| Crystal | Space group | Case | Theory | Remark | Result | experiment |
|---|---|---|---|---|---|---|
| CeO6Ti2 | P-31m | (11-20) surface plane, 5.1 Å slab | HSE12 | - | valence band maximum below the vacuum level 8.21 eV | - |
| Na2P3 | Fmmm | - | DFT-r2SCAN | - | density-of-states mass of conduction electrons 1.2 m_e; N_C (300 K) 3.3e+19 per cm³; CB1–CB2 separation 0.03 eV; hole eff. mass 0.63 m_e; m*_DOS,h 0.82 m_e; hole effective density of states (Nv) at 300 K 1.9e+19 per cm³ | - |
| triclinic copper tungstate | - | - | DFT-r2SCAN | - | E_f -1.79 eV/atom | formation enthalpy -1105 kJ/mol, or -1.9088 eV/atom (298 K) |
| Bi2OF4 | C2/c | - | r²SCAN+rVV10 | - | root-mean-square displacement of fluorine atoms along a at 298 K 0.106 Å; root mean square displacement (RMSD) of F along the crystallographic b axis at 298 K 0.130 Å; u_rms,∥c(F, 298 K) 0.133 Å | - |
| Nd4N2Se3 | C2/c | at 600 K | DFT-r2SCAN | - | frequency below which phonons contribute 50% of κ_L in 100 nm grains 49 cm^-1; frequency below which phonons contribute 90% of κ_L in 100 nm grains 390 cm^-1 | - |
| AsCuK2 | Cmcm | electrons | HSE06 + spin-orbit coupling | - | Seebeck coefficient S at T = 900 K and doping concentration 1e+18 cm⁻³ -584 μV/K; Seebeck coefficient S at T = 900 K and doping concentration 1e+19 cm⁻³ -387 μV/K; Seebeck coefficient S at T = 900 K and doping concentration 1e+20 cm⁻³ -205 μV/K; Seebeck coefficient S at T = 900 K and doping concentration 1e+21 cm⁻³ -83 μV/K | - |
| NbRh | Pmma | - | DFT-r2SCAN | - | volume 15.6 Å^3/atom | NbRh (P4/mmm): volume 15.38 Å³/atom (diffraction) |
| GaN2Sc | P3m1 | ε_[1-100] = -3%, uniaxial | DFT-r2SCAN | - | lowest zone-center optical phonon frequency (negative if imaginary) 142.9 cm^-1 | - |
| Ca2SiTeZn | P6_3/mmc | - | DFT-HSE06 | - | magnetic moment per atom 0.00 Bohr magnetons per atom | - |
| MgPbSe2Te2Zn2 | Cm | - | DFT-HSE06 | - | theoretical E_g (direct) 2.219 eV; harmonic mean of the directional hole effective masses 0.885 m_e | - |
| LaO9Sc5 | Cm | - | DFT-HSE06 | doubtful: the cell and its end members may not have kept one structure | excess enthalpy over a mechanical mixture of C2/m Sc2O3 and C2/m La2O3 52.41 meV atom⁻¹ | - |
| La5Y3As8 | R-3m | - | r²SCAN+rVV10 | - | mean net atomic charge of La from Bader analysis 1.66 e; mean net atomic charge of Y from Bader analysis 1.84 e; mean net atomic charge of As from Bader analysis -1.73 e | - |
| AsLaNi | P-6m2 | - | DFT-r2SCAN | - | lanthanum 5d density of states at the Fermi energy per eV per lanthanum atom 0.46; lanthanum 4f density of states at the Fermi energy per eV per lanthanum atom 0.042; nickel 3d density of states at the Fermi energy per eV per nickel atom 0.22; arsenic 4s density of states at the Fermi energy per eV per arsenic atom 0.005; arsenic 4p density of states at the Fermi energy per eV per arsenic atom 0.13 | - |
| C19H16CrO3Si | P-1 | - | r²SCAN+rVV10 | - | Cr 3d electron count per atom (filled states) 5.2; centre of gravity of the occupied Cr 3d states with respect to the top of the valence band -1.34 eV; H 1s electron count per atom (filled states) 0.6; centre of gravity of the occupied H 1s states with respect to the top of the valence band -5.74 eV; Si 3p electron count per atom (filled states) 1.6; centre of gravity of the occupied Si 3p states with respect to the top of the valence band -4.12 eV | - |
| Al2CuTi | R3m | - | DFT-PBEsol | - | N(E) within ~0.2 eV of E_F 0.413 states/eV per atom; Hill shear modulus 54.42 GPa; Young's modulus E in the Hill approximation 141.2 GPa; elastic tensor component C11 182.9 GPa; elastic tensor component C12 79.89 GPa; elastic tensor component C13 66.47 GPa | - |
| C11H11N3O3 | P2_1 | - | r²SCAN+rVV10 | - | C 2p electron count per atom (filled states) 2.7; centre of gravity of the occupied C 2p states with respect to the top of the valence band -5.47 eV; H 1s electron count per atom (filled states) 0.6; centre of gravity of the occupied H 1s states with respect to the top of the valence band -6.81 eV; O 2p electron count per atom (filled states) 4.5; centre of gravity of the occupied O 2p states with respect to the top of the valence band -4.31 eV | - |